First-principles data

G₀W₀@r2SCAN (with r2SCAN's spin-orbit coupling added) predicts that tetragonal ZrOS (space group P4/nmm) has a calculated spin-orbit-corrected G0W0 minimum direct gap of 1.81 eV and a calculated offset of the smallest direct gap above the band gap in G0W0 with SOC of 0.00 eV.
r2SCAN+rVV10, from the optical spectrum predicts that SnTiS$_{2}$ (space group #166) has a Drude plasma frequency of 5.25 eV.
r2SCAN+U gives CoNiKF$_{6}$ (space group #131) a calculated minimum vertical gap between the valence and conduction bands of 1.62 eV.
HSE06 predicts that KSeO2F (space group P21/m) has a calculated band gap E$_{g}$ of 4.78 eV.
PBEsol predicts that YScGaN3 (space group P3m1) has a crystallographic density D$_{x}$ of 5.870 g cm⁻³, a mean nearest-neighbour (NN) spacing of 2.237 angstrom, a lattice parameter along the a axis of 3.231 angstrom, a c-axis lattice parameter of 7.685 angstrom and a mean Ga-site bond distance (CN = 6) of 2.199 angstrom.
PET-OMAD-S (machine-learned potential) predicts that Al$_{3}$PN$_{2}$ (space group #119) has a compression modulus of 144 GPa.
r2SCAN, of the electrons alone, at long wavelengths gives WPo$_{3}$O$_{9}$ (space group #148) a birefringence Δn of 0.221 and an index of refraction of 2.491.
r²SCAN predicts that RbAg4Br5 (space group I-4) has a crystallographic density D$_{x}$ of 4.51 g cm⁻³, a decomposition energy ΔE$_{d}$ (compound minus competing phases) of 52 meV per atom and a cohesion energy of 2.60 eV atom⁻¹.
As measured, Cu3SbSe4 (I-42m) has a formation enthalpy of -178.6 kJ/mol (298 K, EMF). HSE06 gives permingeatite (Cu$_{3}$SbSe$_{4}$) a heat of formation of -0.28 eV atom⁻¹.
In experiments on Al0.25Ga0.25In0.5P (alloy, F-43m), the band gap is 2.25 eV (disordered alloy, at direct-indirect crossover composition). HSE06 gives triclinic AlGaIn2P4 (space group P1) (Cm ordering, 54% unlike pairs) a calculated band gap E$_{g}$ of 1.93 eV.
SevenNet-l3i5 (machine-learned potential) gives LaMg$_{2}$PO$_{2}$ (space group #139) a wavenumber of the lowest-lying optical phonon at the Brillouin zone centre (negative if imaginary) of -131.9 1/cm.
Experimentally, AlN (P63mc) has a density of 3.3 g/cm³ (ceramic, 99% purity) and a cohesive energy of 266 kcal/mol. r²SCAN gives wurtzite AlN (space group P63mc) a crystallographic density D$_{x}$ of 3.27 g cm⁻³, a decomposition energy ΔE$_{d}$ (compound minus competing phases) of -1623 meV per atom and a cohesion energy of 5.82 eV atom⁻¹.
optB86b-vdW gives anti-CdI2-type Ti$_{2}$O(10$\bar{1}$0) (12.9 Å film) a mean density of states in a window of roughly ±0.2 eV centred on E$_{F}$ of 1.053 states/eV per atom.
r²SCAN gives CsScMgSb2 (space group I-4m2) a V/N of 36.5 Å3/atom.
r²SCAN gives U$_{2}$CaTeO$_{10}$ (space group #1) a heat of formation of -2.68 eV atom⁻¹.
rev-vdW-DF2 predicts that SnGeSeTe (space group #31) has a V/N of 27.9 Å3/atom.
As measured, unstrained ZnO (P63mc) has a thermal conductivity of 54 W/(m K) (single crystal, along c, 300 K). As measured, unstrained ZnO (wurtzite, P63mc) has a thermal conductivity of 0.54 W/(cm K) (300 K) and a thermal conductivity of 60 W/(m K) (in the basal plane). PET-MAD-S 1.6 (machine-learned potential) gives wurtzite ZnO (space group P63mc) (-1.6% biaxial strain in the (0001) plane) a mean phonon thermal conductivity κ$_{ph}$ at a temperature of 300 K of 55.49 W/(m·K), a basal-plane (⊥ c) lattice thermal conductivity at room temperature of 49.70 W/(m·K), a lattice thermal conductivity κ$_{L}$ along c at room temperature of 67.07 W/(m·K) and an orientation-averaged phonon thermal conductivity at room temperature for isotopically pure material of 62.96 W/(m·K).
r²SCAN predicts that CoCuO$_{2}$ delafossite has a crystallographic density D$_{x}$ of 6.56 g cm⁻³, a decomposition energy ΔE$_{d}$ (compound minus competing phases) of -57 meV per atom and a cohesion energy of 4.69 eV atom⁻¹.
r²SCAN predicts that Co$_{3}$Cu$_{3}$O$_{8}$ (space group #115) has a magnetization M of 0.00 μ_B/atom.
r2SCAN, with a core hole predicts that TlTe (space group #140) (element: Te) has a mean E$_{B}$(Te 3d5/2) with the core hole included of 571.92 eV and a range of Te 3d5/2 core-level binding energies across sites of 1.05 eV.
PBE predicts that Mo$_{2}$Nb (space group #139) has a C13 of 142.4 GPa, a C33 of 392.0 GPa, a C44 of 82.93 GPa, a Poisson's ratio ν$_{H}$ in the Hill approximation of 0.311, a polycrystalline longitudinal sound velocity of 6.137 km/s and a transverse acoustic velocity v$_{T}$ in polycrystalline form of 3.214 km/s.
MACE-MPA-0 (machine-learned potential) gives ordered GaAs$_{0.2}$Sb$_{0.8}$ (space group #119) (-1% biaxial strain in the (110) plane) an E$_{strain}$ of 1.202 meV per atom and an avg. in-plane stress (+ = tension) of -0.678 GPa.
PBE gives Be$_{2}$Zn$_{3}$O$_{5}$ (space group #36) a V/N of 9.8 Å3/atom.
r²SCAN gives Bi$_{4}$Pb$_{2}$Ni (space group #139) a V/N of 33.9 Å3/atom.
r²SCAN predicts that TiCoH3 (space group Cmcm) has a crystallographic density D$_{x}$ of 5.33 g cm⁻³, a cohesion energy of 3.59 eV atom⁻¹ and a density of states at the Fermi level of 0.303 per eV per atom.
PBEsol predicts that fluorite-type CoSi$_{2}$ (space group #225) (at 5 GPa) (remark: without LO-TO splitting) has a highest optical phonon frequency at Γ of 359 1/cm.
PET-OMAD-S+D3(BJ) (machine-learned potential) gives a sheet of Sb$_{2}$S$_{3}$ (space group #166) (3 layers) a cleavage energy E$_{cl}$ of 0.58 J m-2.
PBEsol gives O3-RhNaO$_{2}$ (+2% biaxial strain in the (0001) plane) a transverse acoustic velocity v$_{T}$ in polycrystalline form of 3.442 km/s and a Debye temperature derived from elastic moduli of 511.2 K.
When unstrained BAs (F-43m) is measured, the smallest direct gap is 4.12 eV (298 K, ellipsometry). HSE06@PBE predicts that cubic BAs (+3.6% uniaxial strain along [111]) has a calculated lowest direct bandgap of 3.369 eV.
r²SCAN predicts that ordered Hf$_{0.5}$Ti$_{0.5}$N (space group #160) has a heat of formation of -1.62 eV atom⁻¹.
In experiments on Rb2S (Fm-3m) at ambient pressure, the volume is 37.31 Å³/atom (diffraction). PBEsol predicts that antifluorite Rb$_{2}$S (at 6 GPa) has a V/N of 30.4 Å3/atom.
HSE06 gives YbHF (space group #129) a calculated minimum vertical gap between the valence and conduction bands of 2.38 eV.